First-principles data

compound, symmetry, case, measured, theory, cell volume per atom [Å3/atom]
L12 PtCu3, -, -1.2% uniaxial strain along [001], -, LDA, 11.9
TlCl, Fm-3m, -, TlCl (Pm-3m): volume = 29.68 Å³/atom (diffraction), PBE, 34.7
TiCd, P4/nmm, +1% biaxial strain in the (001) plane, unstrained TiCd (P4/nmm): volume = 18.88 Å³/atom (diffraction), r2SCAN, 18.9
CdZn4O5, "R3m, #160", -, -, MACE-MPA-0 (machine-learned potential), 13.2
CsPbCl3 (cesium lead chloride), "Pnma, #62", -, CsPbCl3 (Pm-3m): volume = 35.22 Å³/atom (diffraction), LDA, 30.1
Li8SeO3, Pm-3m, -, -, PBEsol, 10.3
rock-salt BaSe, Fm-3m, -, volume = 35.94 Å³/atom (diffraction), PBEsol, 35.2
CrSnF4, "R3, #146", -, -, PBE, 17.1
ScFe4Be8, "I4/mmm, #139", -, -, r2SCAN, 10.5
BaSrLu2O5, "P4/mmm, #123", -, -, HSE06, 16.4
KMgH3 (potassium magnesium hydride), "Pm-3m, #221", -, volume = 13.04 Å³/atom (diffraction), SCAN, 12.6
MgCdPb2O4, "P4mm, #99", at 6 GPa, -, rev-vdW-DF2, 15.2
RbH (rubidium hydride), "Cmcm, #63", -, "RbH (Fm-3m): volume = 27.35 Å³/atom (298 K, diffraction)", r2SCAN, 24.8
Mg3MnO4, "Pm-3m, #221", -, -, r²SCAN+rVV10, 9.7
GaAlN2, "R3m, #160", -1.6% biaxial strain in the (0001) plane, -, PET-MAD-S 1.6 (machine-learned potential), 10.6
BaSrCaN2, "P3m1, #156", -, -, r2SCAN, 21.9